Calculations on Ga2Au6Sr (C2/m) with r2SCAN yield a bare Drude plasma energy of 5.40 eV, a minimum principal-axis bare plasma energy ħω_p,min of 4.88 eV, a localised surface plasmon Q factor (−ε1/ε2) for 633 nm light of 0.80, a solar absorptance αs (opaque) of 30 %, a visible light transmittance of a 10 nm film of 31 % and a width of the photon-energy range with hyperbolic dispersion of 0.00 eV.
With r2SCAN+rVV10, we obtain for C6H8B2O4 (P-1) an occupation n_2p per O atom of 4.9 and an occupied O 2p band center relative to the valence band maximum of -4.67 eV.
With r2SCAN, we obtain for NdMgGa (P-62m) a bulk modulus K of 59 GPa.
In the lab, SnCsBrCl2 (alloy, Pm-3m) shows a band gap of 2.42 eV (diffuse reflectance). With HSE06, we obtain for SnCsBrCl2 (I4/mcm) a calculated electronic band gap of 1.15 eV.